Calculated properties

At the PBEsol level, AgTaW2 intermetallic in Cmm2 shows a lowest zone-center optical phonon frequency (negative if imaginary) of 18.64 1/cm. According to r2SCAN, Lu2PdPt intermetallic in Fm-3m has a formation energy from the elements of -1.2 eV/atom. At the r2SCAN level, FrUTaO6 in P2/c (no spin) shows a volume per atom of 18 Å3/atom. According to r2SCAN, LiNb2N3 (lithium niobium nitride) in Immm has a formation energy from the elements of -1.2 eV/atom. At the r2SCAN level, Au(100)|MgO|MgO|NiO at −2% strain shows a work function of 4.41 eV, an energy of ordering of 115 meV and a separation work of 0.611 J m-2. According to r2SCAN, Ni3Pb2S2 (nickel lead sulfide) in I2_13 has a formation energy from the elements of -0.4 eV/atom. At the r2SCAN level, sodium antimony disulfide in P4_122 shows a me* of 0.32 m_e. At the PBE level, cubic MoC in Fm-3m shows a ρ of 8.61 g/cm³, an E_hull (compound itself excluded from the hull) of 293 meV per atom, a cohesive energy Ec of 6.92 eV/atom and a N(EF) of 0.61 per eV per atom. In experiments on it, the density is 9.15 g/cm³ (fcc). According to PBE, CaLa3CuBi4 intermetallic in R3m has a ρ of 7.51 g/cm³, an E_hull (compound itself excluded from the hull) of 36 meV per atom, a cohesive energy Ec of 3.99 eV/atom and a N(EF) of 0.16 per eV per atom. At the r2SCAN level, potassium germyl in P2_1/m shows a ρ of 2.27 g/cm³, an E_hull (compound itself excluded from the hull) of -29 meV per atom and a cohesive energy Ec of 2.53 eV/atom. At the PBE level, manganese(II) fluoride in P-31m shows a largest atomic magnetic moment of 4.20 Bohr magnetons, a μ0M of 0.49 T and an energy by which FM order is favored over the best competing order of -54 meV per magnetic atom. When MnF2 (P42/mnm) is measured, the ordered moment is 5.12 μB (for Mn, neutron powder diffraction). At the r2SCAN+U level, Mn2(CO3)(SeO3) in P2_1/m shows a volume per atom of 12 Å3/atom.